First-principles data

Task: estimate the r²SCAN result for Ti<sub>2</sub>WCr<sub>2</sub>Mo (No. 12) (in the unit cell of Zr<sub>2</sub>WCr<sub>2</sub>Mo).
Answer: density of states N(E) averaged over approximately E<sub>F</sub> ± 0.2 eV 0.551 states/eV per atom

Q: What does r²SCAN give for the (101) surface of YNi2B2 (C2/c) (ending in NiB over Y)?
A: The work function is 3.84 eV.

Q: What does r²SCAN give for VCr(110) (No. 221) (spin-restricted)?
A: The work function is 4.87 eV.

Task: estimate the r2SCAN+rVV10 result for HgMnAl4Se8 (P-4).
Answer: CBM effective mass 0.25 mₑ

Task: estimate the r²SCAN result for PbGd<sub>12</sub>In<sub>3</sub>O<sub>24</sub> (No. 148).
Answer: D<sub>calc</sub> 7.66 g/cm^3, energy relative to the most stable decomposition products 27 meV/atom and cohesion energy 6.33 eV atom⁻¹

Q: What does r2SCAN with HSE06 band edges give for Al on Sn's site in SrSnV2O8 (C2/c)?
A: The number of unpaired electrons in the +1 charge state is 0.00, the number of unpaired electrons in the 0 charge state is 1 and the number of unpaired electrons in the -1 charge state is 0.00.

Task: estimate the r2SCAN + SOC result for holes in Ti2NiRuSb2 (I-42d) (remark: The undoped crystal's own electrons and holes change the coefficient by 10 μV/K or more up to 10¹⁹ per cm³ at 600 K and up to 10²⁰ at 900 K, and the second set's often at heavier doping and lower temperature too. Those values, of which some even have their sign reversed, hang on the gap, and on giving electrons and holes the same relaxation time. HSE06 gives these bands a gap of 0.75 eV).
Answer: highest power factor normalised by the relaxation time at 300 K 14 ×10¹⁰ W/(m K² s), highest power factor normalised by the relaxation time at 600 K 40 ×10¹⁰ W/(m K² s) and highest power factor normalised by the relaxation time at 900 K 60 ×10¹⁰ W/(m K² s)

Task: estimate the r²SCAN result for CsCu<sub>2</sub>BiCl<sub>6</sub> (No. 148) (at a pressure of 1.5 GPa).
Answer: ε<sub>∞</sub> (isotropic average) 3.416, static refractive index n(0) averaged over directions 1.848 and linear birefringence (e-ray index minus o-ray index) -0.290

Task: estimate the HSEsol result for Ta<sub>4</sub>Mo(101) (No. 139) (9.5 Å thick layer).
Answer: density of states N(E) averaged over approximately E<sub>F</sub> ± 0.2 eV 0.801 states/eV per atom

Task: estimate the r²SCAN result for SrAg2Zn (Cmcm).
Answer: intensity reflection coefficient at 450 nm 73 %, intensity reflection coefficient at 550 nm 77 %, intensity reflection coefficient at 633 nm 74 % and intensity reflection coefficient at 650 nm 73 %

Task: estimate the r²SCAN result for LuOH (R-3m).
Answer: Debye characteristic temperature from elastic data 378.9 K

Task: estimate the r²SCAN result for L12 CrPt3 (Pm-3m).
Answer: density of states N(E) averaged over approximately E<sub>F</sub> ± 0.2 eV 1.165 states/eV per atom, mean Fermi velocity ⟨v<sub>F</sub>⟩ 3.468 10⁵ m/s, near-E<sub>F</sub> spin polarization 51.24 % and maximum site-projected spin moment 2.921 μ_B
When CrPt3 (Pm-3m) is measured, the ordered moment is 2.88 μB (for Cr, polarized neutron diffraction).

Q: What does WC give for ZnTe (P6422) (+2.25% uniaxial strain along [0001])?
A: The frequency of the lowest Γ-point optical mode (negative values denote imaginary frequencies) is 43.49 cm⁻¹.

Q: What does HSE give for CaCoC<sub>2</sub>O<sub>6</sub> (No. 148)?
A: The calculated max. energy gap near E<sub>F</sub> is 4.479 eV, the calculated gap between the highest occupied and lowest unoccupied levels is 4.479 eV and the maximum site-projected spin moment is 2.724 μ_B.

Q: What does r2SCAN + SOC give for holes in RhAs3 (Im-3) (remark: The undoped crystal's own electrons and holes change the coefficient by 10 μV/K or more up to 10¹⁸ per cm³ at 300 K, up to 10¹⁹ at 600 K and up to 10¹⁹ at 900 K, and the second set's often at heavier doping and lower temperature too. Those values hang on the gap, and on giving electrons and holes the same relaxation time. r2SCAN can close a real gap. HSE06 gives these bands a gap of 0.04 eV)?
A: The Seebeck coefficient (1e+18 cm⁻³ doping, 600 K) is 34 uV/K, the Seebeck coefficient (1e+19 cm⁻³ doping, 600 K) is 56 uV/K and the Seebeck coefficient (1e+20 cm⁻³ doping, 600 K) is 54 uV/K.

Q: What does r²SCAN give for Sr<sub>7</sub>Ca (No. 187)?
A: The total magnetic moment per atom is 0.01 μB/atom.

Task: estimate the r²SCAN result for Sr2MgAg4Zn3 (P-4m2).
Answer: unscreened Drude plasma frequency ħω_p 5.39 eV, lowest principal unscreened plasma frequency 5.04 eV, energy of the lowest plasmon mode 8.55 eV, plasmonic quality factor −ε<sub>1</sub>/ε<sub>2</sub> at 633 nm 1.9, solar absorptance at zero transmittance 19 % and daylight transmittance of a 10 nm film 39 %

Task: estimate the r2SCAN+U result for LiPbMnO<sub>4</sub> (No. 74).
Answer: O 2p PDOS per atom integrated over occupied states 5.0 and O 2p-band center vs. VBM (occupied states) -3.02 eV

Task: estimate the r2SCAN+rVV10 with HSE06 band edges result for the cubic CuI(110)/tetragonal SrS<sub>2</sub>(001) heterojunction, lattice match 3.
Answer: valence band offset (CuI relative to SrS<sub>2</sub>) 0.788 eV and conduction band offset (CuI relative to SrS<sub>2</sub>) 0.968 eV

Q: What does r²SCAN give for HfRhZnAl (No. 216)?
A: The Fermi-level density of states g(E<sub>F</sub>) in the presence of SOC is 0.30 per eV per atom and the atomisation energy per atom including spin-orbit effects is 4.75 eV atom⁻¹.

Task: estimate the r²SCAN result for CuZn<sub>2</sub>O<sub>3</sub> (No. 10).
Answer: D<sub>calc</sub> 5.96 g/cm^3, energy relative to the most stable decomposition products 101 meV/atom and cohesion energy 3.81 eV atom⁻¹

Task: estimate the r²SCAN result for Zr<sub>2</sub>CuIn (No. 123) (remark: metallic, and in good metals electrons carry most of the heat).
Answer: bulk-to-shear modulus ratio 2.60, longitudinal elastic wave velocity (v<sub>l</sub>) 4.67 km/s, transverse speed of sound 2.35 km/s, average sound velocity 2.64 km/s, T<sub>D</sub> 292 K and minimum lattice thermal conductivity κ<sub>min</sub> 0.72 W/mK

Q: What does r²SCAN give for Ta<sub>3</sub>NbGe<sub>2</sub>C<sub>2</sub> (No. 156)?
A: The mean atoms-in-molecules (AIM) basin volume for Ta is 12.9 Å^3, the mean atoms-in-molecules (AIM) basin volume for Nb is 12.9 Å^3, the mean atoms-in-molecules (AIM) basin volume for Ge is 19.4 Å^3 and the mean atoms-in-molecules (AIM) basin volume for C is 11.5 Å^3.

Task: estimate the PBEsol, with HSE06's band energies result for HgCd<sub>2</sub>SeS<sub>2</sub> (No. 36).
Answer: acoustic phonon contribution to electron resistivity (to the nearest 5%) 0.00 %, electron transport lifetime τ<sub>tr</sub> 60 fs, mobility of electrons along the most favourable axis, calculated with full matrix elements 850 cm² V⁻¹ s⁻¹, absolute value of the Seebeck coefficient S at n = 10¹⁸ cm⁻³ (n-type, same model) 210 uV/K, electron density-of-states effective mass (HSE06) 0.12 mₑ and weighted electron mobility μ(m*<sub>DOS</sub>/m<sub>e</sub>)^(3/2) 34 cm² V⁻¹ s⁻¹